Within r²SCAN, β-beryllium oxide is found to have an a of 4.604 Å and a cell parameter along the c axis of 2.683 Å. Experimentally, it has a = 4.75, c = 2.74 Å (β, high-temperature phase, prepared at 2100 C, X-ray diffraction).
Hf2TiSiO8 (space group P2/m) (at 3 GPa) was studied in r²SCAN, where its a equals 4.581 Å, its b-axis lattice constant equals 3.026 Å, its cell parameter along the c axis equals 9.203 Å, its ρ equals 7.303 g/cm3, its nearest-neighbor distance averaged over all atoms equals 1.904 Å and its d_min(Hf–first shell) equals 2.016 Å.
Within r²SCAN+rVV10, CdO8Sn7 (space group Pmm2) is found to have an a of 3.765 Å, a b-axis lattice constant of 15.17 Å, a cell parameter along the c axis of 4.697 Å, a ρ of 6.629 g/cm3, a nearest-neighbor distance averaged over all atoms of 2.173 Å and a mean interlayer d-spacing of 4.697 Å.
Within HSE06, CrO8RbS2 (space group P-3) is found to have an a of 4.827 Å, a cell parameter along the c axis of 8.511 Å, a ρ of 3.187 g/cm3 and a nearest-neighbor distance averaged over all atoms of 1.631 Å. As measured, it has a = 4.785, c = 8.368 Å (298 K, neutron powder diffraction).
BiCl6CsMn (space group P312) was studied in PBEsol, where its a equals 6.826 Å, its cell parameter along the c axis equals 7.564 Å, its ρ equals 3.316 g/cm3 and its nearest-neighbor distance averaged over all atoms equals 2.636 Å.
Within r²SCAN, CFe2LaSi2Y (space group Cm) (+1.2% [010] uniaxial strain) is found to have an a of 10.74 Å, a b-axis lattice constant of 4.020 Å, a cell parameter along the c axis of 6.932 Å, a ρ of 5.827 g/cm3, a nearest-neighbor distance averaged over all atoms of 2.175 Å and a d_min(C–first shell) of 1.779 Å.
CdPbSe4Zn2 (space group P3m1) was studied in HSE06, where its a equals 4.177 Å, its cell parameter along the c axis equals 14.87 Å, its ρ equals 5.663 g/cm3 and its nearest-neighbor distance averaged over all atoms equals 2.592 Å.
RhSnTe (space group P21/c) was studied in r²SCAN, where its a equals 6.727 Å, its b-axis lattice constant equals 6.639 Å, its cell parameter along the c axis equals 6.816 Å, its ρ equals 8.549 g/cm3, its nearest-neighbor distance averaged over all atoms equals 2.634 Å and its conventional unit-cell parameter β equals 117.0 degrees.
Within r²SCAN+rVV10, SSe3TaW (space group P-3m1) is found to have an a of 3.341 Å and a cell parameter along the c axis of 25.81 Å.
Within HSE06, ordered In0.6Al0.4Sb0.6As0.4 (space group Cm) (under 1 GPa pressure) is found to have an a of 14.47 Å, a b-axis lattice constant of 4.359 Å, a cell parameter along the c axis of 10.63 Å, a ρ of 5.195 g/cm3, a nearest-neighbor distance averaged over all atoms of 2.572 Å and a d_min(As–first shell) of 2.450 Å.
Within r²SCAN, La_Sr (16-fold site) in P2Pd5Sr2 (space group P4/mmm) (1 out of 8) is found to have an a of 4.275 Å, a cell parameter along the c axis of 8.848 Å, a ⟨d⟩ from the doped site to its 16 NNs of 3.181 Å and a volume change per atom of 0.126 %.
Within r²SCAN+D3(BJ), sulfur trioxide (SO3) (space group P-421c) (under 4 GPa pressure) is found to have an a of 8.880 Å, a cell parameter along the c axis of 4.610 Å, a ρ of 2.926 g/cm3, a nearest-neighbor distance averaged over all atoms of 1.451 Å, a d_min(O–first shell) of 1.394 Å and a distance from oxygen to the furthest atom in its first coordination sphere of 1.629 Å. In the lab, SO3 (phase not stated) at ambient pressure shows a density of 2.29 g/cm³ (298 K).
W2C (space group P-31m) (-2% biaxial strain in the (11-20) plane) was studied in r²SCAN, where its a equals 5.182 Å, its cell parameter along the c axis equals 4.653 Å, its ρ equals 17.16 g/cm3, its nearest-neighbor distance averaged over all atoms equals 2.084 Å, its d_min(C–first shell) equals 2.076 Å and its distance from carbon to the furthest atom in its first coordination sphere equals 2.126 Å. Experimentally, unstrained W2C (phase not stated) has a density of 17.15 g/cm³ (given as specific gravity). Experimentally, unstrained W2C (ε-Fe2N type, P-31m) has a = 5.184, c = 4.721 Å (powder, quenched from 2370-2670 K, neutron diffraction).
Within PBEsol, MnAu2Sn (space group Fm-3m) is found to have an a of 6.596 Å, a ρ of 13.14 g/cm3, a nearest-neighbor distance averaged over all atoms of 2.856 Å, a d_min(Mn–first shell) of 2.856 Å and a distance from manganese to the furthest atom in its first coordination sphere of 2.856 Å.
S_O (site 2 of 2) in HgNaO4P (space group Cmcm) (1 out of 16) was studied in r²SCAN, where its a equals 5.998 Å, its b-axis lattice constant equals 9.369 Å, its cell parameter along the c axis equals 6.647 Å, its mean distance between the dopant and the closest atom equals 2.057 Å and its volume change per atom equals 4.826 %.
GaNiPt4 (space group Cmmm) was studied in r²SCAN, where its a equals 3.933 Å, its b-axis lattice constant equals 11.17 Å, its cell parameter along the c axis equals 3.903 Å, its ρ equals 17.60 g/cm3, its nearest-neighbor distance averaged over all atoms equals 2.622 Å and its shortest interatomic distance equals 2.618 Å.
Within r²SCAN, CuPPtS2 (space group Cmc21) is found to have an a of 3.684 Å, a b-axis lattice constant of 15.70 Å, a cell parameter along the c axis of 5.735 Å, a ρ of 7.081 g/cm3 and a nearest-neighbor distance averaged over all atoms of 2.218 Å.
Within r²SCAN, AlBP2 (space group R3m) (at 6 GPa) is found to have an a of 3.459 Å, a cell parameter along the c axis of 17.62 Å, a ρ of 2.721 g/cm3, a nearest-neighbor distance averaged over all atoms of 2.054 Å, a d_min(P–first shell) of 1.949 Å and a distance from phosphorus to the furthest atom in its first coordination sphere of 2.328 Å.
Zn substituting for Ag in Mg2NiAg (space group P4/mmm) (1 in 8) was studied in r²SCAN (remark: doubtful: the k-mesh, or the interpolation on it, may be too coarse), where its a equals 3.052 Å, its cell parameter along the c axis equals 6.802 Å and its ⟨d⟩ from the doped site to its 14 NNs equals 2.993 Å.
Within r²SCAN+D3(BJ), C4H21NO6 (space group P21/m) (remark: doubtful: two programs disagree under rVV10) is found to have an a of 7.457 Å, a b-axis lattice constant of 7.899 Å and a cell parameter along the c axis of 8.490 Å. Experiment gives it a = 7.735, b = 8.094, c = 8.698 Å (single crystal, 100 K, single-crystal X-ray diffraction, on the paper's own axes).
SrPtGe3 (space group I4mm) was studied in r²SCAN, where its a equals 4.514 Å, its cell parameter along the c axis equals 10.11 Å, its ρ equals 8.070 g/cm3, its nearest-neighbor distance averaged over all atoms equals 2.666 Å and its shortest interatomic distance equals 2.479 Å. Experiment gives SrPtGe3 (I4mm) a = 4.486, c = 10.136 Å (BaNiSn3 type, powder, X-ray Rietveld refinement).
C15 PrPt2 was studied in B3LYP, where its a equals 7.907 Å. In experiments on PrPt2 (Fd-3m), a = 7.709 Å (diffraction).
ordered Mg0.5Zn0.5S0.25Se0.75 (space group P3m1) (+2% [11-20] uniaxial strain) was studied in r²SCAN, where its a equals 4.045 Å, its cell parameter along the c axis equals 13.25 Å, its ρ equals 3.910 g/cm3, its nearest-neighbor distance averaged over all atoms equals 2.457 Å, its d_min(S–first shell) equals 2.424 Å and its distance from sulfur to the furthest atom in its first coordination sphere equals 2.457 Å.
Within r²SCAN, AsAu2O8P (space group C2) (+2.4% [010] uniaxial strain) (remark: doubtful: two programs disagree under PBEsol) is found to have an a of 7.811 Å, a b-axis lattice constant of 5.925 Å, a nearest-neighbor distance averaged over all atoms of 1.682 Å, a d_min(As–first shell) of 1.696 Å and a distance from arsenic to the furthest atom in its first coordination sphere of 1.701 Å.